Computed values

When BiSbAlS₄Br in Cm is calculated with MACE-MPA-0+D3(BJ) (machine-learned potential), the lowest zone-center optical phonon frequency (negative if imaginary) is 47.78 1/cm. When W(110) on SnO2(100) (rutile structure) is calculated with r2SCAN+rVV10 with HSE06 band edges (remark: the interface didn't stay intact), the n-SBH is -0.73 eV. When V₂ReRu in P4/mmm is calculated with r2SCAN, the lightness (L*) is 81, the color coordinate a* is 1, the b* is 0.00 and the C*_ab is 1. We ran HSE06 on BaPr₂ZnO₅ (112) in I4/mcm (terminated by a half layer of Zn₂O₂ over O, from the bulk band edges) (remark: 4f levels left out) and found that its surface ionisation energy is 5.60 eV. We ran r2SCAN+U on CrTiO4 in C2/m and found that its magnetic moment on the chromium atom is 1.64 Bohr magnetons and its magnetic moment on the titanium atom is 0.06 Bohr magnetons. We ran r2SCAN+rVV10 on ordered Mg₀.₅Hg₀.₅Se in Pmn2₁ and found that its vib. free energy (50 K) is 25 meV atom⁻¹, its vib. free energy (100 K) is 17 meV atom⁻¹, its vib. free energy (200 K) is -10 meV atom⁻¹, its vib. free energy (298 K) is -49 meV atom⁻¹, its vib. free energy (600 K) is -210 meV atom⁻¹ and its vib. free energy (1000 K) is -484 meV atom⁻¹. We ran r2SCAN on La₃NdNi₂Ti₂O₁₂ in P1̄ (remark: 4f moments left out) and found that its net magnetic moment μ is 0.00 Bohr magnetons per atom. We ran r2SCAN+rVV10 on SrMg₂Bi₂(0001) on top of trigonal SiO₂(011̄1), coincidence cell 2 and found that its shortest film–substrate distance is 1.85 Å. When K₂CuVSe₄ in Fddd is calculated with r2SCAN+rVV10, the average volume per atom is 26.7 Å3/atom. As measured, it has a volume of 27.39 Å³/atom (293 K, diffraction). When mobile holes (h⁺) in Sn₃S₄ in C2/m is calculated with HSE06 + SOC, the maximum PF/τ at 300 K is 9.6 ×10¹⁰ W/(m K² s), the maximum PF/τ at 600 K is 24 ×10¹⁰ W/(m K² s) and the maximum PF/τ at 900 K is 41 ×10¹⁰ W/(m K² s). We ran r2SCAN on Y₃Fe₈Ni in R3̄m and found that its average volume per atom is 15.6 Å3/atom. When Sc(SeO3)(OH) in P-1 is calculated with r2SCAN shifted to the HSE06 gap, the RI (long-wavelength limit) is 1.82, the high-frequency dielectric constant ε_∞ is 3.31, the index of refraction n for 589 nm light is 1.85, the Δn (long-wavelength limit) is 0.081, the birefringence at 589 nm is 0.087 and the constringence is 39.